compound & symmetry & system & method & remark & result & observed \\
\hline
SmNiIn intermetallic & P$\bar{6}$2m & - & r²SCAN & - & isochoric heat capacity (50 K) 35.1 J/(mol K); isochoric heat capacity (100 K) 59.7 J/(mol K); isochoric heat capacity (200 K) 70.5 J/(mol K); isochoric heat capacity (298 K) 72.9 J/(mol K); isochoric heat capacity (600 K) 74.4 J/(mol K); isochoric heat capacity (1000 K) 74.7 J/(mol K) & - \\
gold cobalt phosphide AuCoP & F$\bar{4}$3m & - & PBEsol+DMFT & - & electronic heat capacity coefficient γ 27.828 mJ/(mol K²) & - \\
AgBi intermetallic & P2$_1$/m & - & r²SCAN+rVV10 & - & energy above hull 125 meV/atom; cohesive energy 2.73 eV/atom; states at Fermi level 0.43 per eV per atom; unenhanced Sommerfeld coefficient 2.04 mJ/(mol K²); density 10.96 g/cm³; formation energy with spin-orbit coupling 0.143 eV/atom & - \\
cobalt germanide Co$_3$Ge$_2$ & P$\bar{6}$m2 & - & r²SCAN & - & energy above hull 104 meV/atom; cohesive energy 4.37 eV/atom; states at Fermi level 0.89 per eV per atom; unenhanced Sommerfeld coefficient 10.50 mJ/(mol K²); density 8.34 g/cm³ & - \\
TaTiCN & R3m & - & PBEsol+DMFT & - & electronic heat capacity coefficient γ 3.472 mJ/(mol K²) & - \\
ZrRh4Zn3 & P4/mmm & - & r²SCAN & - & energy above hull 0.0 meV/atom; cohesive energy 4.66 eV/atom; states at Fermi level 0.34 per eV per atom; unenhanced Sommerfeld coefficient 6.40 mJ/(mol K²); density 10.17 g/cm³ & - \\
LuCoIn$_2$ intermetallic & Cmcm & double counting: fixed, bands: r2scan, kelvin: 600 & r²SCAN+DMFT at 600 K with a fixed double counting & - & magnetic ions' share of the states at the poorer edge of the gap by DMFT, taken as 0 if there is no gap or a wide band sets it 0.00 %; electronic heat capacity coefficient by DMFT 9.6 mJ/(mol K²) & - \\
manganese molybdenum nitride Mn$_2$MoN & R3m & +1% (11$\bar{2}$0) biaxial strain & PBEsol+DMFT & - & electronic heat capacity coefficient γ 25.980 mJ/(mol K²) & - \\
Fe3Au4 & I4/mmm & - & r²SCAN & - & energy above hull 59 meV/atom; cohesive energy 3.90 eV/atom; states at Fermi level 0.62 per eV per atom; unenhanced Sommerfeld coefficient 10.29 mJ/(mol K²); density 14.73 g/cm³; formation energy with spin-orbit coupling 0.047 eV/atom & - \\
WCoSmNaO$_6$ & P2$_1$ & - & r²SCAN+U & - & isochoric heat capacity (50 K) 32 J/(mol K); isochoric heat capacity (100 K) 88 J/(mol K); isochoric heat capacity (200 K) 161 J/(mol K); isochoric heat capacity (298 K) 196 J/(mol K); isochoric heat capacity (600 K) 233 J/(mol K); isochoric heat capacity (1000 K) 243 J/(mol K) & - \\
V12MnGa3 & Pmmm & - & r²SCAN & - & energy above hull 32 meV/atom; cohesive energy 4.44 eV/atom; states at Fermi level 0.88 per eV per atom; unenhanced Sommerfeld coefficient 33.3 mJ/(mol K²); density 6.83 g/cm³ & - \\
YCu$_{11}$Zn intermetallic & C2/m & - & r²SCAN & - & energy above hull 18 meV/atom; cohesive energy 3.82 eV/atom; states at Fermi level 0.32 per eV per atom; unenhanced Sommerfeld coefficient 10.0 mJ/(mol K²); density 8.35 g/cm³ & - \\
Co$_2$InAg$_3$Al$_4$ intermetallic & Amm2 & - & PBEsol+DMFT & - & electronic heat capacity coefficient γ 17.40 mJ/(mol K²) & - \\
Y$_3$Te$_2$S & I4/mmm & - & r²SCAN+rVV10 & - & energy above hull 94 meV/atom; cohesive energy 5.27 eV/atom; states at Fermi level 0.39 per eV per atom; unenhanced Sommerfeld coefficient 5.52 mJ/(mol K²); density 5.79 g/cm³; formation energy with spin-orbit coupling -1.748 eV/atom & - \\
Ca3AuGa2 & Cmmm & - & r²SCAN & - & energy above hull 51 meV/atom; cohesive energy 3.15 eV/atom; states at Fermi level 0.49 per eV per atom; unenhanced Sommerfeld coefficient 6.90 mJ/(mol K²); density 5.26 g/cm³; formation energy with spin-orbit coupling -0.591 eV/atom & - \\
palladium lead antimonide Pd$_5$PbSb & P4/mmm & - & PBEsol+DMFT & doubtful: differences from other cells or methods may come from unequal k-meshes, smearings or other settings & electronic heat capacity coefficient γ 6.874 mJ/(mol K²) & - \\
sodium molybdenum chloride NaMoCl$_6$ & R$\bar{3}$ & uniaxial strain ∥ [0001]: +3% & PBEsol+DMFT & - & electronic heat capacity coefficient γ 51.144 mJ/(mol K²) & - \\
manganese iron cobalt germanide Mn$_4$FeCo$_{10}$Ge$_5$ & R$\bar{3}$m & - & r²SCAN & - & energy above hull 0.0 meV/atom; cohesive energy 4.48 eV/atom; states at Fermi level 0.26 per eV per atom; unenhanced Sommerfeld coefficient 12.2 mJ/(mol K²); density 8.87 g/cm³ & - \\
Co$_2$ZrIn intermetallic & P6$_3$/mmc & - & r²SCAN & - & energy above hull 79 meV/atom; cohesive energy 4.61 eV/atom; states at Fermi level 0.51 per eV per atom; unenhanced Sommerfeld coefficient 4.84 mJ/(mol K²); density 8.35 g/cm³ & - \\
cesium cerium iron selenide CsCeFeSe$_3$ & Cmcm & - & r²SCAN+rVV10 & - & energy above hull 43 meV/atom; cohesive energy 4.49 eV/atom; states at Fermi level 0.19 per eV per atom; unenhanced Sommerfeld coefficient 2.76 mJ/(mol K²); density 5.05 g/cm³ & - \\
CaSr$_2$BaSb$_2$O & I4mm & - & r²SCAN+rVV10 & - & vibrational entropy (50 K) 42.0 J/(mol K); vibrational entropy (100 K) 112.7 J/(mol K); vibrational entropy (200 K) 212.8 J/(mol K); vibrational entropy (298 K) 277.9 J/(mol K); vibrational entropy (600 K) 396.2 J/(mol K); vibrational entropy (1000 K) 485.1 J/(mol K) & - \\
chromium tantalum niobium boride CrTa$_4$NbB$_6$ & P2/m & keeping the CrTa$_4$NbC$_6$ lattice & PBEsol+DMFT & - & electronic heat capacity coefficient γ 8.45 mJ/(mol K²) & - \\
barium magnesium aluminum silicide Ba$_2$MgAlSi$_2$ & Ibam & - & r²SCAN & - & energy above hull 63 meV/atom; cohesive energy 3.53 eV/atom; states at Fermi level 0.60 per eV per atom; unenhanced Sommerfeld coefficient 8.46 mJ/(mol K²); density 3.91 g/cm³ & - \\
bismuth indium sulfide Bi$_2$In$_4$S$_9$ & P$\bar{3}$c1 & - & r²SCAN & - & vibrational entropy (50 K) 74 J/(mol K); vibrational entropy (100 K) 195 J/(mol K); vibrational entropy (200 K) 392 J/(mol K); vibrational entropy (298 K) 526 J/(mol K); vibrational entropy (600 K) 778 J/(mol K); vibrational entropy (1000 K) 968 J/(mol K) & - \\
cubic SnCa$_2$ & - & - & PET-OMAD-S (machine-learned potential) & - & lowest optical phonon at the zone centre (negative if imaginary) 142.2 cm⁻¹; mean linear thermal expansion coefficient at 300 K 15.41 10⁻⁶/K; mean Grüneisen parameter at 300 K 1.381; heat capacity at constant pressure at 300 K 73.92 J/(mol K); entropy at 298.15 K 122.64 J/(mol K) & - \\
Y$_3$Pd$_2$Sn$_3$ intermetallic & Cmcm & - & r²SCAN & - & energy above hull 7 meV/atom; cohesive energy 4.74 eV/atom; states at Fermi level 0.31 per eV per atom; unenhanced Sommerfeld coefficient 5.84 mJ/(mol K²); density 7.37 g/cm³; formation energy with spin-orbit coupling -0.948 eV/atom & - \\
rubidium vanadium fluoride RbVF$_6$ & R$\bar{3}$ & - & r²SCAN, harmonic, at constant volume & - & harmonic heat capacity at 298 K by r2SCAN 163.2 J/(mol K) & - \\
Fe$_2$Co intermetallic & C2/m & - & r²SCAN & - & energy above hull 34 meV/atom; cohesive energy 4.82 eV/atom; states at Fermi level 0.35 per eV per atom; unenhanced Sommerfeld coefficient 2.49 mJ/(mol K²); density 8.24 g/cm³ & - \\
Sr2AgSn3 & Fmmm & - & r²SCAN & - & energy above hull 12 meV/atom; cohesive energy 3.29 eV/atom; states at Fermi level 0.24 per eV per atom; unenhanced Sommerfeld coefficient 3.48 mJ/(mol K²); density 5.71 g/cm³; formation energy with spin-orbit coupling -0.581 eV/atom & - \\
Ca3PtSn3 & C2/m & - & r²SCAN & - & energy above hull 0.0 meV/atom; cohesive energy 3.96 eV/atom; states at Fermi level 0.29 per eV per atom; unenhanced Sommerfeld coefficient 4.76 mJ/(mol K²); density 5.93 g/cm³; formation energy with spin-orbit coupling -0.849 eV/atom & - \\
Pt$_2$Ni intermetallic & I4$_1$/amd & (001) slab, 5.7 Å thick film & PBEsol+DMFT & - & electronic heat capacity coefficient γ 37.47 mJ/(mol K²) & - \\
UOTe & P4/nmm & - & r²SCAN & - & energy above hull 0.0 meV/atom; cohesive energy 5.93 eV/atom; states at Fermi level 0.23 per eV per atom; unenhanced Sommerfeld coefficient 1.62 mJ/(mol K²); density 10.19 g/cm³; formation energy with spin-orbit coupling -2.410 eV/atom & Sommerfeld coefficient 6 mJ/(mol K²) (roughly, at a low temperature, from the heat capacity, on a single crystal), density 10.55 g/cm³ (tetragonal) \\